Simulation summary

[PBEsol+D3(BJ)] RbSrSb (P4/nmm, tetragonal): calculated band gap = 1.1 eV
[PBEsol0] SrCaZnP2 (Cmc21, orthorhombic), -3% biaxial (001) strain at constant perpendicular cell length: calculated band gap = 2.1 eV
[HSE06] HfZrSeS5 (Pm): calculated band gap = 1.8 eV
[r2SCAN+rVV10] layered perovskite distrontium titanate: calculated band gap = 2.4 eV [measured: band gap = 3.52 eV (powder, 295 K, diffuse reflectance)]
[HISS] TiRh4Zn2Ge (P4/mmm, tetragonal), P4/mmm chemical order, 100% hetero-pairs: calculated band gap = 0.0 eV
[MVS] orthorhombic barium silicide, ε_[010] = -1%, uniaxial: calculated band gap = 1.2 eV [measured: unstrained BaSi2 (Pnma): band gap = 1.24 eV (diffuse reflectance)]
[HSE06] CaY2Se3 (P-3m1): calculated band gap = 0.0 eV
[r²SCAN] BeB2C2 (P-3m1, trigonal): calculated band gap = 1.6 eV
[HSE06] Na2SnSe3 (P21/c, monoclinic): calculated band gap = 2.3 eV
[HSE06] CsNa2P (Pmmn, orthorhombic): calculated band gap = 0.9 eV
[GW (G0W0 from r2SCAN)] BiIrSe (P213, cubic), start: r²SCAN: calculated band gap = 1.1 eV
[HSE06] Na4Ni5O10 (P-1): calculated band gap = 2.0 eV
[B3LYP] Na3VB6O13 (P212121) (remark: it relaxed far from the starting structure): calculated band gap = 5.6 eV
[HSE06] Sc5AgS8 (F-43m, cubic): calculated band gap = 2.4 eV
[HSE06] IrPtCu2 (P4mm, tetragonal): calculated band gap = 0.0 eV
[HSE06] CaPbSO6 (P312, trigonal): calculated band gap = 3.3 eV
[PBEsol] UBi2O6(11-20) surface (P-3m1, trigonal), film thickness 7.7 Å: calculated band gap = 1.6 eV
[OFR2] TiNi2Si (Fm-3m, cubic): calculated band gap = 0.0 eV
[r²SCAN] Sr3Ga2SnSi (Imm2), +1.5% shear strain between [001] and [100]: calculated band gap = 0.0 eV
[HSE06] Au4GeP10 (R3m, rhombohedral): calculated band gap = 0.0 eV
[DD-RSH-CAM with spin-orbit coupling] Sr4V2O4(Se2O5)(SeO3)4 (Fdd2, orthorhombic), single point on the r2SCAN geometry: calculated band gap = 6.0 eV [measured: band gap = 2.66 eV (powder, UV-vis diffuse reflectance)]
[HSE06] PbCd6O8 (Fm-3m, cubic): calculated band gap = 1.3 eV
[PBEsol] TaAsO5(100) surface (P4/n, tetragonal), film thickness 16.6 Å: calculated band gap = 2.5 eV
[HSE06] MgCdSi2As4 (I-4, tetragonal): calculated band gap = 1.9 eV
[GW (G0W0 from r2SCAN)] ZrS2 (zirconium disulphide) (R-3m, rhombohedral): calculated band gap = 1.9 eV [measured: ZrS2 (C6, P-3m1): band gap = 1.68 eV (indirect)]
[HSE06] ErCrTeO6 (P-31c, trigonal) (remark: 4f levels left out): calculated band gap = 4.5 eV
[vdW-DF-cx] HfFeIrGa (F-43m, cubic): calculated band gap = 0.0 eV
[AM05] Fe3Au8 (C2/m, monoclinic): calculated band gap = 0.0 eV
[PBE0-1/3] Ba2ZrS2Te2 (I4/mmm, tetragonal), +3% strain along [001], no Poisson relaxation: calculated band gap = 1.8 eV
[HSE06] Cs2ThBr2Cl4 (C2/m, monoclinic): calculated band gap = 5.8 eV
[HSE06] LuZnFeO4 (R3m): calculated band gap = 3.2 eV
[r2SCAN+U+rVV10] BeInVF6 (P1, triclinic): calculated band gap = 1.8 eV